First-principles data

ordered MgCd1.5Zn0.5Sc in P-4m2 by LDA => average volume per atom 18.4 Å³/atom
ordered Na0.5Li1.5CeSe3 in C2/m by r²SCAN => average volume per atom 23.8 Å³/atom
YNi4Si in Cmmm by LDA => average volume per atom 12.7 Å³/atom
LaCoGe3 in I4mm by GGA-PBEsol => average volume per atom 18.1 Å³/atom [lab value: volume = 18.67 Å³/atom (diffraction)]
V0.25Lu0.75B2 in P6/mmm, random alloy by r²SCAN => average volume per atom 10.2 Å³/atom
Rb2ScNp3O12 in C2/m by r2SCAN+U => average volume per atom 17.8 Å³/atom
La2FeHgO6 in R-3, R-3 order with 57% unlike pairs by r²SCAN => average volume per atom 13.4 Å³/atom
MnFe8Pt2Pd in Amm2 by MACE-MPA-0 (machine-learned potential) (remark: not the ground state) => average volume per atom 13.1 Å³/atom